DFT-r2SCAN gives BaLaAu<sub>3</sub>Zn (#11) a bulk modulus B<sub>0</sub> of 58 GPa.
r2SCAN+D4 gives LaTaN<sub>2</sub>S (#99) a bulk modulus B<sub>0</sub> of 116 GPa.
r2SCAN+D4 predicts that SrIn<sub>2</sub>As<sub>2</sub> (#194) has a bulk modulus B<sub>0</sub> of 52 GPa.
r2SCAN+U predicts that Sm<sub>2</sub>Co(SO<sub>4</sub>)<sub>2</sub>(TeO<sub>3</sub>)<sub>2</sub> (#2) has a bulk modulus B<sub>0</sub> of 46 GPa.
DFT-r2SCAN predicts that double perovskite Eu<sub>2</sub>HoTaO<sub>6</sub> has a bulk modulus B<sub>0</sub> of 156 GPa.
DFT-r2SCAN gives cubic TbH<sub>3</sub> a bulk modulus B<sub>0</sub> of 102 GPa. As measured, TbH3 (P-3c1) has a bulk modulus of 81 GPa (compression without pressure medium).
SevenNet-l3i5 (machine-learned potential) gives MnCo3 (R-3m) a bulk modulus B<sub>0</sub> of 369 GPa.
r2SCAN+U gives ganomalite (Ca<sub>5</sub>Pb<sub>9</sub>MnSi<sub>9</sub>O<sub>33</sub>) a bulk modulus B<sub>0</sub> of 48 GPa.
DFT-r2SCAN gives Lu<sub>2</sub>MoO<sub>6</sub> (#150) a bulk modulus B<sub>0</sub> of 127 GPa.
DFT-r2SCAN gives FeRh<sub>6</sub>Ga (#12) a bulk modulus B<sub>0</sub> of 242 GPa.
PET-OMat-S (machine-learned potential) gives NbMo3 (Immm) a bulk modulus B<sub>0</sub> of 231 GPa.
r2SCAN+rVV10 predicts that Sr<sub>9</sub>Sb<sub>3</sub>N<sub>2</sub> (#164) has a bulk modulus B<sub>0</sub> of 40 GPa.
DFT-PBEsol predicts that Cs<sub>2</sub>BaCd<sub>2</sub>O<sub>4</sub> (#12) has a bulk modulus B<sub>0</sub> of 43 GPa.
MACE-MPA-0 (machine-learned potential) predicts that CsLiSO<sub>4</sub> (#216) has a bulk modulus B<sub>0</sub> of 39 GPa.
DFT-r2SCAN gives Ni<sub>5</sub>InSi (#123) a bulk modulus B<sub>0</sub> of 179 GPa.
DFT-PBEsol predicts that CdS (#136) has a bulk modulus B<sub>0</sub> of 56 GPa. When CdS (hexagonal, P63mc) is measured, the bulk modulus is 59 GPa (polycrystal, 293 K).
MACE-MPA-0 (machine-learned potential) predicts that YPt<sub>2</sub>Cu<sub>3</sub> (#44) has a bulk modulus B<sub>0</sub> of 127 GPa.
DFT-r2SCAN predicts that La<sub>3</sub>NiGe<sub>3</sub> (#12) has a bulk modulus B<sub>0</sub> of 68 GPa.
DFT-r2SCAN predicts that MnRh<sub>4</sub>Ir (#65) has a bulk modulus B<sub>0</sub> of 251 GPa.
DFT-r2SCAN predicts that Co4Ga3Al (P4/mmm) has a bulk modulus B<sub>0</sub> of 186 GPa.
DFT-r2SCAN gives Mn<sub>3</sub>Fe<sub>9</sub>Si<sub>4</sub> (#38) a bulk modulus B<sub>0</sub> of 130 GPa.
r2SCAN+U predicts that Fe<sub>2</sub>GeO<sub>5</sub> (#2) has a bulk modulus B<sub>0</sub> of 143 GPa.
PET-OMat-S (machine-learned potential) predicts that Mn<sub>4</sub>Co<sub>2</sub>SiGe (#115) has a bulk modulus B<sub>0</sub> of 198 GPa.
DFT-r2SCAN predicts that HfMnCo<sub>2</sub>B<sub>2</sub> (#191) has a bulk modulus B<sub>0</sub> of 245 GPa.
r2SCAN+U predicts that fairfieldite (Ca<sub>2</sub>Mn(PO<sub>4</sub>)<sub>2</sub>·2H<sub>2</sub>O) has a bulk modulus B<sub>0</sub> of 84 GPa.
DFT-r2SCAN gives Rh<sub>2</sub>Ni<sub>3</sub> (#166) (remark: doubtful) a bulk modulus B<sub>0</sub> of 231 GPa.
DFT-PBEsol gives Hf<sub>2</sub>Nb<sub>3</sub>C<sub>2</sub>N<sub>3</sub> (#12) a bulk modulus B<sub>0</sub> of 290 GPa.
DFT-r2SCAN gives Zr8Cu (I4/mmm) a bulk modulus B<sub>0</sub> of 91 GPa.
DFT-HSE06 gives MgSc2Ag (Fm-3m) a bulk modulus B<sub>0</sub> of 66 GPa.
DFT-r2SCAN gives Ti<sub>4</sub>NbNi<sub>5</sub>Sn<sub>5</sub> (#160) a bulk modulus B<sub>0</sub> of 141 GPa.
DFT-r2SCAN predicts that C40 TiSi<sub>2</sub> has a bulk modulus B<sub>0</sub> of 151 GPa. As measured, TiSi2 (Fddd) has a bulk modulus of 148.9 GPa (single crystal, Hill average of Nakamura's measured elastic constants).
SevenNet-0 (machine-learned potential) predicts that Sr<sub>4</sub>OSe<sub>3</sub> (#123) has a bulk modulus B<sub>0</sub> of 44 GPa.